Simulation summary

RbFe2AuBr8 (P-1) by r2SCAN+U+rVV10 -> ΔHf -0.8 eV/atom
K3Nd2SmSe6 (No. 12) by HSE06 hybrid DFT (remark: 4f levels left out) -> calculated bandgap 2.6 eV
TiNiRhGa (No. 119) by r2SCAN meta-GGA (remark: metallic, and in good metals electrons carry most of the heat) -> ratio of bulk to shear moduli (K/G) 2.77, longitudinal sound velocity vL 5.81 km/s, shear-wave speed cs 2.87 km/s, mean sound velocity vm 3.22 km/s, Debye temperature θD 405 K, lower limit of lattice thermal conductivity 1.1 W/(m K)
RuRh4Ga5 (No. 123) by r2SCAN meta-GGA -> ħω_p 4.33 eV, RMS Fermi velocity 6.33 ×10⁵ m/s, λ × ρ0 19.6 ×10⁻¹⁶ Ω m², minimum unscreened plasma frequency 3.97 eV, Drude plasma energy (maximum over directions) 4.51 eV, best-axis ρλ 18.0 ×10⁻¹⁶ Ω m²
V2AlC MAX phase (P63/mmc) by HISS -> DOS within ~0.2 eV of EF 0.378 states/eV per atom
Y3ScPt12 (No. 123) by r2SCAN meta-GGA -> cell volume per atom 17 A^3/atom
pyrite-type RhSe2 by HSE06 hybrid DFT -> cell volume per atom 18 A^3/atom; vs measured: volume = 17.84 Å³/atom (diffraction)
Pt4In (I4/m), (100) surface, 12.5 Å film by DFT (PBEsol) -> E_vac − EF 5.1 eV
LaY6In (No. 123) by r2SCAN meta-GGA -> number of electrons per f.u. not assigned to any atom 0.26
Pd8Sn2S (No. 71) by r2SCAN meta-GGA -> interband part of Im ε(ω) at a photon energy of 0.5 eV 40, interband part of Im ε(ω) at a photon energy of 0.75 eV 37, interband part of Im ε(ω) at a photon energy of 1 eV 33, interband part of Im ε(ω) at a photon energy of 1.25 eV 27, interband part of Im ε(ω) at a photon energy of 1.5 eV 24, interband part of Im ε(ω) at a photon energy of 2 eV 22
Na3AlTe3 (No. 14) by r2SCAN+rVV10 -> C46 2.1 GPa
Bi6MoO12 (No. 148) by r2SCAN + spin-orbit coupling -> intrinsic thermopower at 900 K 132 uV/K
YNi5Sb3 (No. 63) by r2SCAN meta-GGA -> unscreened Drude ħω_p 3.30 eV, lowest unscreened intraband plasma energy over electric-field directions 2.24 eV, energy of the lowest plasmon mode 16.75 eV, −ε′/ε″ (633 nm) 0.04, solar absorptance αs (opaque) 44 %, T_vis of a 10 nm film 32 %
DyCuGe (P63mc), electrons by HSE06 hybrid DFT -> Seebeck coefficient S at room temperature and doping concentration 1e+18 cm⁻³ -18 uV/K, Seebeck coefficient S at room temperature and doping concentration 1e+19 cm⁻³ -19 uV/K, Seebeck coefficient S at room temperature and doping concentration 1e+20 cm⁻³ -19 uV/K, Seebeck coefficient S at room temperature and doping concentration 1e+21 cm⁻³ -16 uV/K
Lu2BiAsO8 (No. 5), under biaxial strain of -2.4% in the (001) plane by r2SCAN meta-GGA -> ε(0) 16
Na2BaSi2O6 (No. 4) by r2SCAN meta-GGA -> Si rms displacement from equilibrium along a, ⟨u_a²⟩^(1/2), at 298 K 0.089 angstrom, r.m.s. amplitude of vibration of silicon parallel to the b axis at 298 K 0.076 angstrom, Si c-axis RMS displacement at 298 K 0.082 angstrom, O rms displacement from equilibrium along a, ⟨u_a²⟩^(1/2), at 298 K 0.116 angstrom, r.m.s. amplitude of vibration of oxygen parallel to the b axis at 298 K 0.103 angstrom, O c-axis RMS displacement at 298 K 0.109 angstrom
α-LiGaO2 by r2SCAN meta-GGA -> shear elastic modulus 87.7 GPa, Young's modulus E 218 GPa, Poisson's coefficient ν 0.24, density ρ 5.13 g/cc, B 135 GPa, universal elastic anisotropy index 1.5; vs measured: LiGaO2 (orthorhombic, class 2mm, Pna21): density = 4.19 g/cm³
SrNi2Al9 (P6/mmm), (10-10) surface, ending in 2 Al over Ni by r2SCAN meta-GGA -> E_vac − EF 4.0 eV
TaPt3 (No. 11) by r2SCAN meta-GGA -> lattice parameter along the a axis 4.893 angstrom, lattice parameter b 5.564 angstrom, lattice parameter c 9.324 angstrom, angle between the a and c axes 100.59 °
P63/mmc Tm(10-10) on F-43m GaAs(110) by r2SCAN+rVV10 -> shortest interatomic distance across the interface 2.67 angstrom, interface dipole potential step ΔV -0.975 eV
Ca4N2ClF (No. 166) by r2SCAN meta-GGA -> nearest-neighbour Ca–N distance 2.41 angstrom, nearest-neighbour Ca–F distance 2.61 angstrom, nearest-neighbour Ca–Cl distance 2.93 angstrom
warwickite-type MgScO(BO3), at a temperature of 600 K by r2SCAN meta-GGA -> lattice heat conductivity 3.6 W/(m K), lattice thermal conductivity without isotope scattering 3.7 W/(m K), lattice thermal conductivity of a polycrystal with 100 nm grains 3.1 W/(m K), lattice thermal diffusivity (D_lat) 1.0 mm²/s, constant-volume volumetric heat capacity ρc_v 3.51 MJ/(m³ K), heat-capacity-weighted anharmonic linewidth (% of frequency) 5.0
BiAlS3 (No. 14), valence-band holes by r2SCAN + spin-orbit coupling -> (S²σ/τ)_max at room temperature 15 ×10¹⁰ W/(m K² s)
CoPdSb2 (No. 164), V_{Pd}^0 defect, 36-atom cell, chemical potentials of the pure elements by DFT (PBEsol) -> formation energy 1.1 eV